Calculations on Y2MgZrO6 (P21/c) with r²SCAN yield a rms displacement along one axis at 298 K (Y) of 0.073 Å, a rms displacement along one axis at 298 K (Mg) of 0.071 Å, a rms displacement along one axis at 298 K (Zr) of 0.062 Å and a rms displacement along one axis at 298 K (O) of 0.081 Å.
With r²SCAN, we obtain for Mg2Si2PSb3 (C2) (remark: doubtful) a static permittivity of 12.
With r²SCAN, we obtain for BiS2V (P-1) a states at the Fermi level of 0.27 per eV per atom.
Calculations on Fd-3m ScNi2(110) on P21/c La2SiO5(100) with r²SCAN+rVV10 yield a shortest distance across of 1.96 Å and an interface dipole of 2.37 eV.
With r²SCAN+rVV10 with HSE06 band edges, we obtain for Mg2V2O7(001) (P-1) with a Lu2Si2O7(110) (C2/m) overlayer a valence offset (film less substrate) of -0.32 eV and a conduction offset (film less substrate) of 2.18 eV.
Calculations on a neutral P-site vacancy (site 4 of 7) in Al3Ga2In2P7 (R3m) (42-atom host supercell) with r²SCAN (remark: doubtful) yield a net spin moment of the cell of 0.333 μB and a largest spin moment on one atom of 0.041 μB.
Calculations on Ti3NbAl4 (C2/m) with PET-OMAD-S (machine-learned potential) yield a lowest optical phonon at the zone centre (negative if imaginary) of 129.0 cm⁻¹.
Calculations on Se on the Zn site in ordered ZnSe0.5S0.5 (P-4m2) with DD-RSH-CAM (remark: further charges may be stable) yield a transition level above valence band (+2/+1) of 0.47 eV, a transition level below conduction band (+2/+1) of 2.91 eV, a transition level above valence band (+1/0) of 0.89 eV, a transition level below conduction band (+1/0) of 2.49 eV, a transition level above valence band (0/-2) of 2.44 eV and a transition level below conduction band (0/-2) of 0.94 eV.
Calculations on Cu2MoTe4 (I-42m) with r²SCAN+rVV10 yield an elastic constant (C11) of 71.8 GPa, an elastic constant (C12) of 15.2 GPa, an elastic constant (C13) of 12.4 GPa, an elastic constant (C33) of 33.9 GPa, an elastic constant (C44) of 12.6 GPa and an elastic constant (C66) of 24.9 GPa.
With r²SCAN+rVV10, we obtain for Sr2SnN (Cmcm) a mean interband ε2 from 800 to 2500 nm of 7.5.
With r²SCAN, we obtain for Pt5Rh4Ti4 (I4/m) a wavelength (dip in reflectance) of 650 nm and a reflectance (dip in reflectance) of 59 %.
Calculations on α-cadmium diphosphide (at T = 300 K) with r²SCAN yield a lattice thermal conductivity of 9.3 W/(m K), an isotopically pure lattice thermal conductivity of 9.4 W/(m K), a lattice thermal conductivity in 100 nm grains of 2.9 W/(m K), a lattice thermal diffusivity of 6.0 mm²/s, an isochoric heat capacity of 1.55 MJ/(m³ K) and a heat capacity weighted anharmonic linewidth percent of frequency of 1.1. As measured, CdP2 (P43212) has a thermal conductivity of 15 W/(m K) (single crystal, 300 K).